Ca2ScHfSb4 (P2/m) was studied in r2SCAN+rVV10, where its atomic volume equals 27.9 A^3/atom.

Within HSE, Pt10PbGe (P-1) is found to have an atomic volume of 15.9 A^3/atom.

Co2Pt3Ni2 (I4mm) (+1.2% uniaxial strain along [110]) was studied in HSE, where its atomic volume equals 13.5 A^3/atom.

Within r²SCAN, Mg2SiGe2 (R3m) is found to have an atomic volume of 24.8 A^3/atom.

Zr4Sb2AsP (P-3m1) was studied in r²SCAN, where its atomic volume equals 21.9 A^3/atom.

Within PET-OMat-S (machine-learned potential), AlTa2Nb4 (C2/m) is found to have an atomic volume of 18.0 A^3/atom.

CH3CsN2O (P2_12_12_1) was studied in r2SCAN+rVV10, where its atomic volume equals 12.6 A^3/atom.

Ca7Sn16TaO32 (P1) was studied in r2SCANh, where its atomic volume equals 15.3 A^3/atom.

Ti6C2O2N (C2/m) was studied in r²SCAN, where its atomic volume equals 10.6 A^3/atom.

CaFeGe2O6 (C2/c) was studied in r2SCAN+U, where its atomic volume equals 12.2 A^3/atom.

Within LDA, ZrAgIn2 (P4/mmm) is found to have an atomic volume of 19.6 A^3/atom.

Zr2MnCu (P4/mmm) was studied in r²SCAN, where its atomic volume equals 18.1 A^3/atom.

K2NaLaF6 (I4/m) was studied in BLYP+D3, where its atomic volume equals 18.5 A^3/atom.

Sr5AuZn2 (I4/mcm) was studied in r²SCAN, where its atomic volume equals 34.6 A^3/atom.

Pd3Sb2S8 (P-3m1) was studied in HSE06+D3(BJ), where its atomic volume equals 23.8 A^3/atom.

Within revTPSS, O'3-NaNiO2 is found to have an atomic volume of 9.9 A^3/atom. In experiments on it, the volume is 9.98 Å³/atom (diffraction).